DFT results

* MgO, -1.5% biaxial strain in the (001) plane: PBE+D3(BJ) computed smallest valence-to-conduction band gap at the same k-point 4.978 eV; vs experiment: unstrained MgO (Fm-3m): band gap 7.67 eV (ground-state structure, not zinc-blende)
* HT-CoLiO2: GW (G0W0 from PBE) computed smallest valence-to-conduction band gap at the same k-point 2.096 eV
* orthorhombic FeSe2, at 2 GPa: HSE06 computed smallest valence-to-conduction band gap at the same k-point 2.097 eV
* beta-Si3N4(0001), 7.3 Å film: PBE+D3 computed smallest valence-to-conduction band gap at the same k-point 1.796 eV; vs experiment: bulk Si3N4 (γ, spinel, Fd-3m): band gap 5.05 eV (direct)
* cubic PbTiO3 (Pm-3m), started as Pmmm: LDA computed smallest valence-to-conduction band gap at the same k-point 1.637 eV
* rhombohedral AlBNAs (R3m), -2% biaxial strain in the (0001) plane: revPBE (remark: doubtful: the gap is so narrow that the bands may be crossed or inverted) computed smallest valence-to-conduction band gap at the same k-point 0.546 eV
* trigonal AlInP2 (P3m1), -0.8% biaxial strain in the (0001) plane: HSE06@PBE computed smallest valence-to-conduction band gap at the same k-point 2.418 eV; vs experiment: Al0.5In0.5P (alloy, F-43m): smallest direct gap 2.69 eV (film, 5 K)
* wurtzite BeO, at 12 GPa: GW (G0W0 from PBE) computed smallest valence-to-conduction band gap at the same k-point 10.99 eV; vs experiment: BeO (wurtzite, P63mc) at ambient pressure: band gap 10.6 eV
* tetragonal SnNa4S4(001) (P-421c), 10.5 Å film: PBE computed smallest valence-to-conduction band gap at the same k-point 2.070 eV
* chalcopyrite CdGeAs2 (I-42d), (110) surface, 6.4 Å film: HSE06 computed smallest valence-to-conduction band gap at the same k-point 1.066 eV; vs experiment: bulk CdGeAs2 (I-42d): band gap 0.57 eV
* rhombohedral CaCN2 (R-3m): HSE06@PBE computed smallest valence-to-conduction band gap at the same k-point 5.629 eV
* cubic BaF2 (Fm-3m), -2.4% uniaxial strain along [001]: WC computed smallest valence-to-conduction band gap at the same k-point 6.894 eV; vs experiment: unstrained BaF2 (Fm-3m): smallest direct gap 11.0 eV (far-UV reflectance)
* cubic SrO (Fm-3m), on the lattice of BaO: HSE06@PBE computed smallest valence-to-conduction band gap at the same k-point 3.812 eV; vs experiment: unstrained SrO (phase not stated): smallest direct gap 5.79 eV (2 K, at X)
* AlN, +1.5% biaxial strain in the (0001) plane, other dimensions held: LAK computed smallest valence-to-conduction band gap at the same k-point 5.000 eV; vs experiment: unstrained AlN (adamantine, P63mc): band gap 6.2 eV (300 K)
* AlBN2 (P3m1): HSE03 computed smallest valence-to-conduction band gap at the same k-point 6.083 eV
* monoclinic PtP2SnSe6 (C2), +0.5% uniaxial strain along [001]: HSE06@PBE computed smallest valence-to-conduction band gap at the same k-point 1.324 eV
* KO3Br (R3m): GW (G0W0 from PBE) computed smallest valence-to-conduction band gap at the same k-point 6.122 eV
* LuNbO4 (P-4m2): PBEsol computed smallest valence-to-conduction band gap at the same k-point 1.976 eV
* rock-salt CaTe, -3% biaxial strain in the (111) plane, other dimensions held: HSE06 computed smallest valence-to-conduction band gap at the same k-point 3.278 eV
* Tl2O, sheet, -1.5% biaxial strain in its plane: r2SCAN computed smallest valence-to-conduction band gap at the same k-point 1.173 eV
* vacancy-ordered double perovskite SnRb2Cl6, at 2 GPa: GW (G0W0 from PBE) computed smallest valence-to-conduction band gap at the same k-point 4.791 eV; vs experiment: SnRb2Cl6 (Fm-3m) at ambient pressure: optical gap 4.42 eV (powder, diffuse reflectance)
* Pb2AlNbO6 (Pmm2), +1.5% biaxial strain in the (001) plane: LDA computed smallest valence-to-conduction band gap at the same k-point 1.026 eV
* cubic SrI2 (Fm-3m): PW91 computed smallest valence-to-conduction band gap at the same k-point 3.168 eV
* cubic Be2C (Fm-3m): GW (G0W0 from PBE) computed smallest valence-to-conduction band gap at the same k-point 5.291 eV
* rhombohedral TiSiC2 (R3m), +2% uniaxial strain along [1-100]: SCAN computed smallest valence-to-conduction band gap at the same k-point 1.689 eV
* rhombohedral GaIn3N4 (R-3m): r2SCAN computed smallest valence-to-conduction band gap at the same k-point 0.805 eV
* zinc-blende SiGe, -1.6% biaxial strain in the (001) plane: r2SCAN computed smallest valence-to-conduction band gap at the same k-point 2.279 eV
* orthorhombic SnGeO4 (Cmmm): PBEsol computed smallest valence-to-conduction band gap at the same k-point 0.919 eV
* trigonal Ga2InSb3 (P3m1): r2SCAN (remark: doubtful: the gap is so narrow that the bands may be crossed or inverted) computed smallest valence-to-conduction band gap at the same k-point 0.062 eV
* c-BN, -2% uniaxial strain along [110]: GW (G0W0 from PBE) computed smallest valence-to-conduction band gap at the same k-point 10.72 eV; vs experiment: BN (hexagonal (h-BN), P63/mmc): smallest direct gap 6.4 eV (film, 300 K, photocurrent spectroscopy)
* cubic TiZrPbSrO6 (F-43m): PBE computed smallest valence-to-conduction band gap at the same k-point 2.485 eV
* AlAs, -1.6% biaxial strain in the (110) plane: GW (G0W0 from PBE) computed smallest valence-to-conduction band gap at the same k-point 2.786 eV; vs experiment: unstrained AlAs (F-43m): smallest direct gap 3.0 eV (298 K)